Calculated properties

[DFT (PBE)] ZnTe, -0.5% biaxial strain in the (111) plane: calculated band gap = 1.4 eV; vs lab value: unstrained ZnTe (F-43m): band gap = 2.2 eV (approximate)
[r2SCAN meta-GGA] Re2BaO8 [I4/m]: volume = 23 Å^3/atom
[DFT (PBE)] NaYAu2 [Cmcm]: magnetization M = 0.0 μB per atom
[r2SCAN meta-GGA] GaSrGe [P-6m2]: shear modulus μ = 33.3 GPa, Young's modulus of elasticity = 82 GPa
[PET-OMat-S (machine-learned potential)] MoTaN2 [P63/mmc]: softest optical mode frequency at q = 0 (negative if unstable) = 108.9 cm-1
[r2SCAN linear response] FeLiS2 [I-42d]: width of the magnon spectrum calculated by linear response = 186 meV, θCW (linear response) = -1374 K, spin-wave velocity (linear response) = 72.5 km s⁻¹, Néel temperature in the mean-field approximation (linear response) = 1508 K
[DFT-LDA] Ge-II: volume = 18 Å^3/atom; vs lab value: Ge (Fd-3m): volume = 22.64 Å³/atom (298 K, diffraction)
[r2SCAN meta-GGA] BaAu2P4 [Fddd]: density = 6.67 g/cm3, formation energy with respect to competing phases = -40 meV per atom, cohesive energy Ec = 3.79 eV per atom
[r2SCAN+rVV10] SeO2 [Pbcm]: density = 4.40 g/cm3, cohesive energy Ec = 3.52 eV per atom; vs lab value: SeO2 (selenolite, P42/mbc): density = 4.162 g/cm³
[r2SCAN meta-GGA] tavorite FeSO4F [C2/c]: density = 3.43 g/cm3, cohesive energy Ec = 4.56 eV per atom
[DFT (PBEsol)] B1 TiC, at 3 GPa: volume = 10 Å^3/atom; vs lab value: TiC (Fm-3m) at ambient pressure: volume = 10.13 Å³/atom (diffraction)
[DFT (PBEsol)] Mg2HgIn2Si [Pm]: density = 6.415 g/cm3, average nearest-neighbor distance = 2.800 angstrom, lattice parameter a = 7.382 angstrom, length of lattice vector b = 4.128 angstrom, c-axis length = 8.614 angstrom, β (conventional cell) = 91.42 deg
[r2SCAN+rVV10] Ga2PtSe4 [P2/m]: ΔEf = -0.4 eV per atom
[r2SCAN, of the electrons alone, at long wavelengths] Th2N2S [P-3m1]: optical index n = 2.657, linear birefringence = 0.010
[r2SCAN meta-GGA] AuZr2Hf [P42/mmc]: ΔEf = -0.3 eV per atom
[r2SCAN meta-GGA] NaLuMgCN2F4 [Pnma]: magnetization M = 0.0 μB per atom